Calculated properties

compound, space group, method, result, measured
ScRuAl, I4mm, r2SCAN, Re ε_r at 633 nm wavelength 12; Im(ε) at 633 nm 19, -
β-diboron trioxide, -, the RPA on the bulk modulus (on r2SCAN's orbitals), RPA bulk modulus 178.4 GPa, "bulk modulus = 169 GPa (powder, synchrotron X-ray diffraction in a diamond anvil cell)"
TiP2O7, P21, r2SCAN, formation energy relative to the convex hull 10 meV per atom; energy of cohesion 5.81 eV per atom; crystallographic density D_x 2.81 g/cm3, "TiP2O7 (cubic, Pa-3): density = 3.106 g/cm³ (x-ray data)"
La6SiP4, Cmcm, r2SCAN+rVV10, average atomic basin volume of lanthanum from Bader analysis 24.9 Å3; average atomic basin volume of silicon from Bader analysis 40.7 Å3; average atomic basin volume of phosphorus from Bader analysis 32.4 Å3, -